DFT results

Formula  Symmetry  System  Functional  Remark  Result  measured
Hg$_{2}$SiS$_{4}$  I-42m  -  HSE06  -  calculated least direct gap 2.39 eV; calculated band gap with spin-orbit coupling 2.23 eV; calculated least direct gap with spin-orbit coupling 2.37 eV  -
Fe-Pt compound Fe$_{4}$Pt  I4/m  -  r²SCAN  -  formation energy -0.17 eV/atom  -
Ge$_{3}$Te$_{2}$Se  P-3m1  (10-13) surface plane  r2SCAN+rVV10  perhaps lowered by a distortion  surface energy 0.35 J/m2  -
KScP$_{2}$S$_{6}$  Fdd2  -  HSE06  -  calculated least direct gap 3.81 eV; calculated band gap with spin-orbit coupling 3.78 eV  -
calcium molybdenum oxide (Ca$_{3}$MoO$_{6}$)  R-3  free carriers (electrons)  HSE06 + spin-orbit coupling  -  highest power factor over relaxation time (300 K) 12 ×10¹⁰ W/(m K² s); highest power factor over relaxation time (600 K) 14 ×10¹⁰ W/(m K² s); highest power factor over relaxation time (900 K) 14 ×10¹⁰ W/(m K² s)  -
Pt-Ni-Cu-Al compound PtNiCu$_{2}$Al$_{6}$  Cm  $\mathrm{Mn_{Pt}}$, 1 of 4 replaced  SCAN+rVV10  doubtful: it includes the strain energy of another functional's geometry  substitution energy 3.05 eV  -
rubidium thallium telluride (Rb$_{2}$Tl$_{2}$Te$_{3}$)  C2/m  -  r2SCAN+rVV10  -  field gradient Vzz (Rb) 4.05 ×10²¹ V/m²; field gradient's asymmetry (Rb) 0.11; quadrupole coupling size (Rb) 13.1 MHz; highest NQR line (Rb) 6.55 MHz; field gradient Vzz (Tl) -15.8 ×10²¹ V/m²; field gradient's asymmetry (Tl) 0.90  -
rock-salt calcium monotelluride  -  under an applied pressure of 1.5 GPa  PET-OMat-S+D3(BJ) (machine-learned potential)  -  volume 30.1 Å³/atom  CaTe (Fm-3m) at ambient pressure: volume 31.93 Å³/atom (diffraction)
yttrium platinum silicide (Y$_{3}$PtSi$_{3}$)  C2/m  -  r²SCAN  -  calculated band gap 0.00 eV  -
chromium(III) oxide chloride  Pmmn  -  rVV10  -  elastic constant C33 38.9 GPa; elastic constant C44 15.9 GPa; elastic constant C66 45.9 GPa  -
glassy 29La$_{2}$O$_{3}$-71TeO$_{2}$ (mol%)  -  -  r2SCAN+rVV10  a learned potential made the glass; this method failed its lab check; its conductivities tend to be low  Allen-Feldman thermal conductivity (600 K) 0.554 W/(m K)  -
Mg-Co compound MgCo$_{5}$  P-62m  -  PBEsol  -  lowest optical phonon at the zone centre (negative if imaginary) 114.9 cm⁻¹  -
HfO$_{2}$(010) [Pbca]/rhombohedral Sr$_{3}$P$_{2}$O$_{8}$(01-12) stack  -  -  r2SCAN+rVV10  -  work of separation 1.63 J/m²; shortest distance across 2.19 Å  -
InGeS$_{3}$  P-31m  holes  r2SCAN + spin-orbit coupling  -  highest power factor over relaxation time (300 K) 17 ×10¹⁰ W/(m K² s); highest power factor over relaxation time (600 K) 32 ×10¹⁰ W/(m K² s); highest power factor over relaxation time (900 K) 41 ×10¹⁰ W/(m K² s)  -
In2S3  P61  at 300 K  r2SCAN+rVV10  -  frequency below which heat is carried (50%) 25 cm-1; frequency below which heat is carried (90%) 54 cm-1  -
Sr$_{2}$P$_{4}$O$_{12}$·6H$_{2}$O  P-1  -  r²SCAN  -  elastic constant (C11) 52.8 GPa; elastic constant (C12) 28.6 GPa; elastic constant (C13) 28.1 GPa; elastic constant (C22) 88.9 GPa; elastic constant (C23) 30.0 GPa; elastic constant (C33) 91.8 GPa  -